Simulation summary

compound  space group  system  measured  theory  remark  result
InSb(110) covered by CsPbF3(110)  -  -  -  r²SCAN+rVV10 with HSE06 band edges  -  valence band step from InSb to CsPbF3 -1.94 eV
MnBaN3  #63  -  -  r²SCAN  has imaginary modes; without LO-TO splitting  top zone-centre optical mode 1384 cm⁻¹
Pt4Ni4W  #139  -  -  r²SCAN  -  ε2^inter(0.5 eV) 76; ε2^inter(0.75 eV) 65; ε2^inter(1 eV) 64; ε2^inter(1.25 eV) 53; ε2^inter(1.5 eV) 50; ε2^inter(2 eV) 40
inverse Heusler CoMn2Ge  #216  -  saturation moment per atom 0.7475 μB (polycrystal, 5 K, SQUID)  DFT-LDA  doubtful  total magnetic moment per atom 0.75 μB/atom
orthorhombic dicobalt silicide  -  -  -  the RPA on formation and cohesion (on r²SCAN's orbitals)  -  RPA cohesive energy 4.59 eV per atom
tarbuttite (zinc hydroxide phosphate)  -  (001) surface plane  -  r²SCAN  -  surface formation energy 0.30 J/m²
silver metagermanate (Ag2GeO3)  #9  -  -  DFT-LDA  doubtful: it includes the strain energy of another functional's geometry  ΔHf -0.95 eV per atom
BiBa2Sb  #38  -  -  HSE  -  calculated band gap 0.00 eV
In2Ba4Te2Se5  #127  H interstitial (H_{i})  -  HSE  -  transition level (+/-) above Ev 1.91 eV; transition level (+/-) below Ec 0.76 eV
Pt3Pd3Rh  #148  -  -  r²SCAN  -  shortest Pt–Pt bond length 2.73 Å; minimum Rh–Pt interatomic distance 2.74 Å; shortest Pd–Pd bond length 2.75 Å
(110) BiAuCaSr surface  #216  BiAuCaSr-terminated, with BiAuCaSr beneath  -  r²SCAN+rVV10  -  surface formation energy 0.68 J/m²
perovskite sodium uranate(V)  -  300 K  -  r²SCAN+U  -  a-axis phonon thermal conductivity κph 3.7 W/m·K; lattice thermal conductivity along [010] 3.9 W/m·K; κL,c 3.8 W/m·K
AlSbO3  #148  -  -  r²SCAN+rVV10  -  ΔHf -2.41 eV per atom
SrCaC2O6  #26  -  volume 12.24 Å³/atom (diffraction)  r²SCAN  -  volume 12.3 Å^3/atom
Ba2PdGe3  Fmmm  (110) surface  -  r²SCAN  -  surface formation energy 0.66 J/m²
ScHo3O6  #148  -  -  HSE  -  high-frequency relative permittivity 3.65; lowest optical phonon frequency at Γ 88 cm⁻¹; highest Γ-point phonon frequency including LO–TO splitting 651 cm⁻¹
W3RuK2O12  #166  -  -  r²SCAN  -  hole effective mass mh* in the (001) plane 5.3 m_e; effective hole mass along the crystallographic c axis 2.6 m_e
MoP(10-10)/NiSi2(111) interface  -  -  -  r²SCAN+rVV10  -  work of separation W_sep 1.86 J/m²; shortest film–substrate distance 2.23 Å; contact potential difference 0.78 eV
GaCoIr2  #123  -  -  HSE  -  calculated band gap 0.00 eV
ZrSc5  #189  -  -  r²SCAN  -  C11 114 GPa; C12 42.8 GPa; C13 33.4 GPa; C33 109 GPa; C44 34.7 GPa
Gd(C2H3O2)2(HCO2)·2H2O  #11  -  -  an estimate of Ce³⁺'s light (PBEsol ΔSCF and a learned potential's force constants, scaled to measurement)  -  estimated Ce³⁺ 5d–4f photoluminescence (PL) energy 3.23 eV
BiScSe3  #11  -  -  r²SCAN  -  effective mass of electrons 0.65 m_e
MgInGaTe4  I-4  -  -  r²SCAN+rVV10  -  pressure coefficient of the band gap dE_g/dP -87.9 meV/GPa; calculated volume deformation potential of the band gap aV 2.65 eV; K 30.2 GPa
InNi14Co  #38  -  -  r²SCAN+SOC  -  orbital contribution to the Co magnetic moment with spins oriented along the c axis 0.078 μB; orbital moment μL of Co for b-axis magnetisation 0.081 μB